DFT results

Zn0.75Sn0.25O1.25 glass by r2SCAN+rVV10 (remark: a learned potential made the glass) => vibrational entropy at 300 K 2.72 k_B per atom, zero-point energy 60.5 meV/atom
TiNiRh4Zn2 (P4/mmm, tetragonal) by r2SCAN meta-GGA => energy above hull 30 meV/atom, cohesive energy 4.79 eV/atom, states at Fermi level 0.22 per eV per atom, unenhanced Sommerfeld coefficient 4.08 mJ/(mol K²), density 10.09 g/cm³
ZrRhPdAu (Pmmm, orthorhombic) by PBEsol+DMFT => electronic heat capacity coefficient γ 1.728 mJ/(mol K²)
ScZrPtGa (Amm2) by r2SCAN meta-GGA => energy above hull 66 meV/atom, cohesive energy 5.52 eV/atom, states at Fermi level 0.68 per eV per atom, unenhanced Sommerfeld coefficient 6.40 mJ/(mol K²), density 8.74 g/cm³, formation energy with spin-orbit coupling -0.951 eV/atom
L21 VNi2Al by PBEsol+DMFT => electronic heat capacity coefficient γ 11.348 mJ/(mol K²); vs experiment: Sommerfeld coefficient 14.168 mJ/(mol K²) (Heusler)
SnAsN (P21/c, monoclinic) by r2SCAN+rVV10 => energy above hull 105 meV/atom, cohesive energy 3.75 eV/atom, states at Fermi level 0.16 per eV per atom, unenhanced Sommerfeld coefficient 1.17 mJ/(mol K²), density 4.58 g/cm³, formation energy with spin-orbit coupling 0.030 eV/atom
ordered Mg0.75Hg0.25Se (P-43m, cubic) by r2SCAN meta-GGA => lowest optical phonon at the zone centre (negative if imaginary) 40.86 cm⁻¹, mean linear thermal expansion coefficient at 300 K 5.238 10⁻⁶/K, mean Grüneisen parameter at 300 K 0.551, heat capacity at constant pressure at 300 K 46.66 J/(mol K), entropy at 298.15 K 73.00 J/(mol K)
LaNiO3 (Imma, orthorhombic) by PBEsol+DMFT => electronic heat capacity coefficient γ 9.230 mJ/(mol K²); vs experiment: LaNiO3 (R-3c): Sommerfeld coefficient 11.7 mJ/(mol K²) (on a single crystal)